tetragonal Cu1 O6 Pt1 Ta1 (space group P4<sub>2</sub>nm, No. 102) | r2SCAN+U | absolute value of eQV_zz/h at the tantalum nucleus: 974 MHz | highest NQR transition frequency for Ta: 206 MHz
ThCr2Si2-type CeIr<sub>2</sub>Si<sub>2</sub> | DFT-r2SCAN | volume per atom: 17.0 Å³ per atom [measured: volume 17.00 Å³/atom (diffraction)]
monoclinic Fe1 O7 P2 (space group P2<sub>1</sub>, No. 4) | DFT-HSE06 | maximum absolute local magnetic moment on Fe (atomic-sphere integration): 4.08 μB | maximum absolute local magnetic moment on O (atomic-sphere integration): 0.26 μB
orthorhombic Co2 La1 Zn5 (space group Immm, No. 71) | DFT-r2SCAN | absolute value of eQV_zz/h at the cobalt nucleus: 24.7 MHz | highest NQR transition frequency for Co: 5.11 MHz
monoclinic B1 Cu2 Pd4 (space group C2/m, No. 12) | DFT-r2SCAN | PDOS(E<sub>F</sub>) of palladium 4d orbitals per eV per atom of Pd: 0.22 | PDOS(E<sub>F</sub>) of copper 3d orbitals per eV per atom of Cu: 0.14 | PDOS(E<sub>F</sub>) of boron 2p orbitals per eV per atom of B: 0.24
monoclinic Al2 K1 O6 V1 (space group C2/c, No. 15) | DFT-r2SCAN | energy separation between the two highest valence bands: 0.02 eV
cubic P2 Pd1 (space group Pa-3, No. 205), at T = 300 K | DFT-r2SCAN | lattice thermal conductivity κ<sub>L</sub>: 44 W m-1 K-1 | lattice thermal conductivity without isotope scattering: 47 W m-1 K-1 | κ<sub>ph</sub> with boundary scattering for 100 nm grains: 17 W m-1 K-1 | lattice heat diffusivity: 20 mm²/s | C<sub>V</sub>: 2.22 MJ/(m³ K) | heat-capacity-weighted anharmonic phonon linewidth as a percentage of frequency: 0.26
triclinic C<sub>12</sub>H<sub>26</sub>Br<sub>2</sub>N<sub>2</sub>O<sub>2</sub> (space group P-1, No. 2) | r2SCAN+rVV10 | calculated band gap: 5.49 eV
tetragonal Bi1 Cu2 La1 O2 Se2 (space group P4mm, No. 99), substitutional Eu on the La site, under the most favorable growth conditions for the defect | r2SCAN with HSE06 band edges | energy of formation for net charge -1 with the electron chemical potential at the VBM: 0.60 eV | energy of formation for net charge -2 with the electron chemical potential at the VBM: 2.33 eV
Co3Ta2Se8 (space group Pbam) | DFT-r2SCAN | electronic density of states at the Fermi level N(E<sub>F</sub>): 0.20 per eV per atom
wurtzite GaAs (space group P6<sub>3</sub>mc, No. 186), at T = 300 K | DFT-r2SCAN | median mean free path (MFP) of heat-conducting phonons: 150 nm | median speed of heat-carrying phonons: 2.6 km s⁻¹ | median lifetime of heat-carrying phonons: 47 ps
hexagonal Al3 C3 Y1 (space group P6<sub>3</sub>/mmc, No. 194) | r2SCAN+SOC (remark: The undoped crystal's own electrons and holes change the coefficient by 10 μV/K or more up to 10¹⁸ per cm³ at 300 K, up to 10¹⁹ at 600 K and up to 10²⁰ at 900 K, and the second set's often at heavier doping and lower temperature too. Those values, of which some even have their sign reversed, hang on the gap, and on giving electrons and holes the same relaxation time. r2SCAN usually makes a gap too narrow. HSE06 gives these bands a gap of 0.60 eV) | equilibrium electron-hole pair density of the undoped crystal at 300 K: 1.9e+17 cm⁻³ | equilibrium electron-hole pair density of the undoped crystal at 600 K: 4.8e+18 cm⁻³ | equilibrium electron-hole pair density of the undoped crystal at 900 K: 2e+19 cm⁻³
monoclinic N2 Sc1 Y1 (space group C2/m, No. 12) | DFT-PBEsol (remark: without LO-TO splitting) | highest Γ-point phonon frequency: 641 1/cm
α-PbO2-type GeO2 (space group Pbcn) | DFT-r2SCAN | Ge–O nearest-neighbor distance: 1.87 Å
SnSbSe2 (space group P21/m) | r2SCAN+rVV10 | Sb–Se nearest-neighbor distance: 2.58 Å | Sn–Se nearest-neighbor distance: 2.73 Å
(Y<sub>x</sub>Gd<sub>1−x</sub>)<sub>2</sub>O<sub>3</sub> (x = 0.125) (space group Ia-3, No. 206), disordered solid solution | DFT-r2SCAN | average magnitude of the local Gd spin moment (atomic spheres): 6.85 μB
monoclinic Ag1 Ca1 Se3 Y1 (space group P2<sub>1</sub>/m, No. 11) | DFT-r2SCAN | energy separation between the two highest valence bands: 0.28 eV
Mn2N (space group P-31m) | DFT-HSE06 | calculated band gap: 0.00 eV
half-Heusler ScNiSb (space group F-43m), holes | r2SCAN+SOC (remark: The undoped crystal's own electrons and holes change the coefficient by 10 μV/K or more up to 10¹⁹ per cm³ at 600 K and up to 10²⁰ at 900 K, and the second set's often at heavier doping and lower temperature too. Those values hang on the gap, and on giving electrons and holes the same relaxation time. HSE06 gives these bands a gap of 0.35 eV) | thermopower S with 1e+18 carriers/cm³ at 300 K: 491 μV K⁻¹ | thermopower S with 1e+19 carriers/cm³ at 300 K: 304 μV K⁻¹ | thermopower S with 1e+20 carriers/cm³ at 300 K: 137 μV K⁻¹ | thermopower S with 1e+21 carriers/cm³ at 300 K: 38 μV K⁻¹
tetragonal Cu2 O4 Th1 (space group I4<sub>1</sub>/a, No. 88) | r2SCAN+U | formation energy per atom: -2.23 eV per atom
tetragonal Cu1 Ge2 Ru1 Sr1 (space group I-4m2, No. 119) | DFT-r2SCAN | C<sub>11</sub>: 144 GPa | C<sub>12</sub>: 39.0 GPa | C<sub>13</sub>: 59.3 GPa | C<sub>33</sub>: 71.1 GPa | C<sub>44</sub>: 58.6 GPa | C<sub>66</sub>: 27.5 GPa
tetragonal In(101) on top of cubic HfIr<sub>3</sub>(100), coincidence cell 3 | r2SCAN+rVV10 | work of separation W<sub>sep</sub>: 3.83 J/m2 | shortest film–substrate distance: 2.67 Å | Φ(film) − Φ(substrate): -1.13 eV
monoclinic Ga2 Ge3 In1 La3 Y3 (space group C2, No. 5), +3% (001) biaxial strain, out-of-plane dimension fixed | PET-OMat-S (machine-learned potential) | lowest ω<sub>opt</sub>(Γ) (< 0 if imaginary): 63.65 1/cm
hexagonal N1 Sc2 Zn1 (space group P6<sub>3</sub>/mmc, No. 194) | DFT-r2SCAN | net magnetization: 0.00 Bohr magnetons per atom